DFT results

Compound & Space group & System & Method & Remark & Result & observed \\
\hline
rhombohedral CsGeCl3 & R3m & - & r2SCAN+rVV10 shifted to the HSE06 gap & - & n(E ⊥ c) at 589 nm 2.18; c-axis refractive index at 589 nm 2.13 & - \\
tetragonal UAsS & P4/nmm & - & DFT (r2SCAN) & - & volume per atom 21.4 Å³ per atom & volume = 20.18 Å³/atom (diffraction) \\
monoclinic Ca2AlVO6 & P2_1/c & - & DFT (r2SCAN) & - & Vzz(Ca) -1.78 ×10²¹ V/m²; EFG asymmetry parameter η at the Ca site 0.84; absolute value of eQV_zz/h at the calcium nucleus 1.76 MHz; highest Ca NQR frequency 0.349 MHz; Vzz(Al) 0.083 ×10²¹ V/m²; EFG asymmetry parameter η at the Al site 0.79 & - \\
orthorhombic Cu2CdGeSe2S2 & Fmm2 & (0 1 0) facet, terminated by half a layer of Cu over Se, from the bulk band edges & DFT (r2SCAN) & - & E_vac − E_CBM 4.87 eV & - \\
tetragonal TaMn2Ga5 & I4/mmm & - & DFT (r2SCAN) & - & volume per atom 14.7 Å³ per atom & - \\
Y4AgGa3 & P4/mmm & - & DFT (r2SCAN) & - & elastic tensor component C11 127 GPa; elastic tensor component C12 28.6 GPa; elastic tensor component C13 56.8 GPa; elastic tensor component C33 104 GPa; elastic tensor component C44 51.1 GPa; elastic tensor component C66 26.5 GPa & - \\
CuMnP2O7 & C2 & - & r2SCAN+U & - & VB1–VB2 splitting in the spin channel of the VBM 0.47 eV & - \\
monoclinic VMoSi2Ge2 & Cm & - & HSE12 & - & volume per atom 13.6 Å³ per atom & - \\
monoclinic Sr3Zn2Si4 & C2/m & - & DFT (r2SCAN) & - & Vzz(Zn) 8.32 ×10²¹ V/m²; EFG asymmetry parameter η at the Zn site 0.21; absolute value of eQV_zz/h at the zinc nucleus 24.5 MHz; highest Zn NQR frequency 7.30 MHz & - \\
MgCdZn2S4 & R3m & -1.2% uniaxial strain along [11-20] & DFT (r2SCAN) & - & lowest zone-centre optic mode frequency (negative when imaginary) 40.95 cm-1; mean high-frequency relative permittivity 5.004; orientationally averaged refractive index in the long-wavelength limit 2.237 & - \\
tetragonal LaRhGeO & P4/nmm & - & DFT (r2SCAN) & - & ρλ figure of merit along the worst transport axis 122 ×10⁻¹⁶ Ω m² & - \\
Na2HfCl6 & R-3 & at 300 K & r2SCAN+rVV10 & - & phonon frequency below which 50% of the heat is carried for a grain size of 100 nm 37 cm-1; phonon frequency below which 90% of the heat is carried for a grain size of 100 nm 155 cm-1 & - \\
Cu2In2SeS3 & C2 & - & HSE06 with spin–orbit coupling & - & S (undoped, 600 K) -607 uV/K; S (undoped, 900 K) -383 uV/K & - \\
orthorhombic BaCu(SeO3)2 & Pmn2_1 & - & r2SCAN+U & - & absolute value of eQV_zz/h at the copper nucleus 87.0 MHz; highest Cu NQR frequency 43.5 MHz & - \\
cubic CrRh3 & Pm-3m & (3 1 1) facet, d_slab = 5.6 Å & DFT (r2SCAN) & doubtful: it includes the strain energy of another functional's geometry & surface energy σ 2.61 J/m^2 & - \\
NbWS4 & P1 & neutral Nb vacancy, 36-atom cell, from the pure elements & DFT (r2SCAN) & doubtful: it includes the strain energy of another functional's geometry & formation energy E_f 7.10 eV & - \\
amorphous Zr18.18Al18.18O63.64 & - & substitutional Pt on the Al site (Pt_Al), site-averaged & DFT (r2SCAN) & the same calculation in HSE06 failed its lab check; a learned potential made the glass & ε(+/0) − Ev 1.57 eV; ε(0/−) − Ev 1.45 eV; ε(−/2−) − Ev 3.26 eV; ε(2−/3−) − Ev 2.85 eV; ε(+/−) − Ev 1.51 eV; ε(−/3−) − Ev 3.05 eV & - \\
cubic CoZnSb & F-43m & - & DFT (r2SCAN) & - & calculated energy band gap 0.00 eV & - \\
C23H32O6 & P1 & - & r2SCAN+rVV10 & - & mean Bader basin volume V_Bader of C 8.0 Å3; mean Bader basin volume V_Bader of H 5.8 Å3; mean Bader basin volume V_Bader of O 16.7 Å3 & - \\
tetragonal BaHCl & P4/nmm & temperature: 300 K & DFT (r2SCAN) & - & cubic anharmonic force as a percentage of the harmonic force at classical thermal displacements 21; Γ_4ph as a percentage of Γ_total for heat-carrying phonons 11; percentage of κ_lat carried by phonon coherences 3 & - \\
orthorhombic MgGaBr3 & Pnma & - & hybrid DFT (HSE06) & - & calculated energy band gap 3.30 eV & - \\
rhombohedral Sr3NiPtO6 & R-3c & - & r2SCAN+U & - & linear thermal expansion coefficient αa at 300 K 13.1 10⁻⁶/K; b-axis CTE at 300 K 13.1 10⁻⁶/K; linear thermal expansion coefficient along the c axis at 300 K 11.2 10⁻⁶/K & - \\
rhombohedral ordered CdTe0.5Se0.5 & R3m & - & r2SCAN+rVV10 and r2SCAN & - & largest thickness-shear coupling k² 1.0 %; thin-film piezo coefficient e31f (max.) 0.16 C/m²; largest piezoelectric energy harvesting (PEH) figure of merit 0.3 GPa & - \\
tetragonal BaIr4Be4 & P4_2/n & - & DFT (r2SCAN) & - & ΔHf -0.37 eV atom⁻¹ & - \\
monoclinic Rb2Li2ThO4 & C2/m & biaxial ε∥ = +1.5%, (010) plane & r2SCAN+D3(BJ)-ATM & without LO-TO splitting & highest phonon wavenumber at q = 0 (without LO–TO splitting) 567 cm-1 & - \\
hexagonal Hf3Rh2In3 & P-62m & - & PBEsol with spin–orbit coupling & - & ρ (I ∥ a) at 300 K 57 uOhm cm; c-axis resistivity at 300 K 16 uOhm cm & - \\
Ti4AlGe7 & I-4m2 & - & DFT (r2SCAN) & - & lightness (L*) 79; CIELAB a* (+ red, − green) -1; b* (CIELAB color) 1; chroma C* 1 & - \\
orthorhombic Ca2MgBi2 & Cmc2_1 & - & r2SCAN+rVV10 & - & elastic tensor component C11 87.2 GPa; elastic tensor component C12 29.7 GPa; elastic tensor component C13 24.5 GPa; elastic tensor component C22 65.3 GPa; elastic tensor component C23 20.5 GPa; elastic tensor component C33 30.3 GPa & - \\
triclinic Pt5Ge & P-1 & - & DFT (r2SCAN) & - & density of states at the Fermi energy including spin-orbit interaction 0.73 per eV per atom & - \\
Zn0.5Mg0.5S0.625Se0.375/ZnSe on ZnSe(110) & - & - & HSE06 with spin–orbit coupling & - & electron barrier from the first layer into the second layer -0.238 eV; hole barrier from the first layer into the second layer -0.753 eV; calculated energy gap of the first layer 3.314 eV; calculated energy gap of the second layer 2.323 eV & - \\
monoclinic NpSi2 & C2/c & - & PBEsol+SOC & - & net spin moment 0.00 μB/atom & - \\
BaYAgS3 & C2/m & - & r2SCAN+rVV10 & - & phonon cutoff frequency 311 cm-1; highest zone-centre LO frequency 310 cm-1 & - \\